Computed values

Within r²SCAN, La2Au3ZnGe4 in P-4m2, No. 115 is found to have a V/N of 20.8 Å3/atom. Within r²SCAN+U, MnSnO(PO4) in P-1 is found to have a V/N of 11.7 Å3/atom. Within HSE06, RuRh2Ga3 in P4/mmm, No. 123 is found to have a V/N of 13.4 Å3/atom. Within HSE06, Cs2RbIrCl6 in Fm-3m, No. 225 is found to have a V/N of 32.5 Å3/atom. Within r²SCAN, NaPtCd2 in Fm-3m is found to have a V/N of 18.6 Å3/atom. ZrCoZn in Cmcm, No. 63 was studied in r²SCAN, where its V/N equals 15.2 Å3/atom. Within r²SCAN, HfTaN3 in Pnma, No. 62 is found to have a V/N of 10.6 Å3/atom. SrCa4Pd2Sb in I4/mcm, No. 140 (no spin) was studied in r²SCAN, where its V/N equals 28.7 Å3/atom. Within PET-OMAD-S (machine-learned potential), BeCd3SeTe3 in Cm, No. 8 is found to have a V/N of 29.3 Å3/atom. Within r²SCAN, Ca2RhAg in P4/mmm is found to have a V/N of 22.2 Å3/atom. Zr6O in P-31c, No. 163 was studied in r²SCAN, where its V/N equals 20.4 Å3/atom. Ag4SiO4 in P42/n was studied in r²SCAN, where its V/N equals 14.5 Å3/atom. Experiment gives Ag4SiO4 (P42/n) a volume of 14.75 Å³/atom (diffraction).